Formula, Symmetry, Theory, Result, expt.
AlB2-type magnesium diboride, No. 191, PET-OMAD-S (machine-learned potential), isotropic shear modulus μ (Hill approximation) 121.8 GPa; Hill-averaged Young's modulus 288.7 GPa; elastic tensor component C11 442.8 GPa; elastic tensor component C12 77.37 GPa; elastic tensor component C13 16.40 GPa; elastic tensor component C33 305.5 GPa, "shear modulus 115.6 GPa (polycrystal, 295 K, resonant ultrasound spectroscopy), Young's modulus 273.5 GPa (ceramic, resonant ultrasound spectroscopy)"
VFe2Al, Fm-3m, PET-OMAD-S (machine-learned potential), isotropic shear modulus μ (Hill approximation) 129.6 GPa; Hill-averaged Young's modulus 325.7 GPa; elastic tensor component C11 394.2 GPa; elastic tensor component C12 136.9 GPa; elastic tensor component C44 130.3 GPa; isotropic Poisson ratio (VRH) 0.256, -
Be3ZnSe4, P-43m, PET-OMAD-S (machine-learned potential), "isotropic shear modulus μ (Hill approximation) 43.67 GPa; Hill-averaged Young's modulus 109.0 GPa; frequency of the highest optical mode at Γ in the computed cell 553.0 cm^-1; E_mix (ref. ZnSe and BeSe, both F-43m) 20.75 meV per atom; isotropic Poisson ratio (VRH) 0.248; vL (polycrystal) 5.289 km/s", -
chalcopyrite lithium indium telluride, No. 122, DFT-PBEsol, isotropic shear modulus μ (Hill approximation) 10.33 GPa; Hill-averaged Young's modulus 27.38 GPa; elastic tensor component C11 33.38 GPa; elastic tensor component C12 19.96 GPa; elastic tensor component C13 22.86 GPa, -